Simulation summary

formula & symmetry & system & method & remark & result & experimental value \\
\hline
Cd4SSeTe2 & R3m & - & PET-OMat-S (machine-learned potential) & - & formation energy -0.5 eV/atom & - \\
monoclinic Cu2HfTe3 & P21/m & - & GGA-PBEsol & - & volume 24 Å³/atom & Cu2HfTe3 (C2/m): volume = 24.42 Å³/atom (diffraction) \\
orthorhombic Cs2CdI4 & Pnma & - & r²SCAN+rVV10 & - & volume 48 Å³/atom & Cs2CdI4 (P21/m): volume = 48.51 Å³/atom (diffraction) \\
orthorhombic AgIn2Y2 & Amm2 & - & r²SCAN & - & electrons per atom (filled shells, Y 4d) 2.1; band centre from the Fermi level (filled shells, Y 4d) -1.91 eV; electrons per atom (filled shells, Ag 4d) 9.7; band centre from the Fermi level (filled shells, Ag 4d) -5.27 eV; electrons per atom (filled shells, In 5s) 1.2; band centre from the Fermi level (filled shells, In 5s) -5.83 eV & - \\
Cr2O3(01-12)/TaON(100) heterojunction & - & - & r²SCAN+rVV10 with HSE06 band edges & - & valence offset (film less substrate) -0.370 eV; conduction offset (film less substrate) 1.10 eV & - \\
P63/mmc TiSe(10-10) on I4/mmm Bi2O2Se(112) & - & - & r²SCAN+rVV10 & this method failed a lab check: work of separation & work of separation 0.941 J/m² & - \\
hexagonal Dy6FeSb2 & P-62m & - & r²SCAN+rVV10 & - & electrons per atom (filled shells, Sb 5p) 3.8; band centre from the Fermi level (filled shells, Sb 5p) -3.10 eV & - \\
orthorhombic CoN2Ti4Zn & Amm2 & +2.4% biaxial strain in the (010) plane, other dimensions held & GGA-PBEsol & - & mean distance to the nearest neighbour 2.167 Å; shortest distance from Ti to its first shell of neighbours 2.027 Å; longest distance from Ti to its first shell of neighbours 2.135 Å & - \\
hexagonal CdNaSb & P63/mmc & - & MGGAC & - & hole mass (harmonic mean over directions) 0.178 m_e & - \\
monoclinic Bi3O7Tc & P21 & - & r²SCAN & - & site moments (Tc) 1.15 μB & - \\
rhombohedral BiSe3Si & R-3 & interstitial H & r²SCAN+rVV10 with HSE06 band edges & - & transition level above valence band (+1/-1) 0.54 eV; transition level below conduction band (+1/-1) 0.76 eV & - \\
tetragonal H2SSr2 & I4/mmm & on the lattice of Ba2SH2 & HSE & - & lowest optical phonon at the zone centre (negative if imaginary) -30.38 cm⁻¹ & - \\
Ta6CrRu & I4/mmm & - & r²SCAN & - & states at Fermi level with spin-orbit coupling 0.59 per eV per atom; cohesive energy with spin-orbit coupling 6.98 eV/atom & - \\
rhombohedral ZnInGaO4 (indium gallium zinc oxide) & R3m & Li dopant on an In site & r²SCAN with HSE06 band edges & - & zero phonon line (electron capture at charge -1) 1.74 eV; mean phonon energy (electron capture at charge -1) 47 meV; classical barrier to nonradiative capture (electron capture at charge -1) 0.15 eV & - \\
tetragonal Al2S8Zn5 & I-4m2 & - & r²SCAN & - & highest phonon frequency 501 cm-1; highest longitudinal phonon frequency at gamma 501 cm-1; mean phonon frequency 237 cm-1; Debye temperature of the mean phonon frequency 455 K; widest phonon gap 32 cm-1; zero point energy 44.1 meV/atom & - \\
Ca2ZnBi2 & Cmc21 & electrons & HSE06 with spin–orbit coupling & - & Seebeck coefficient at 900 K (doping 1e+18 per cm³) -25 μV/K; Seebeck coefficient at 900 K (doping 1e+19 per cm³) -34 μV/K; Seebeck coefficient at 900 K (doping 1e+20 per cm³) -92 μV/K; Seebeck coefficient at 900 K (doping 1e+21 per cm³) -62 μV/K & - \\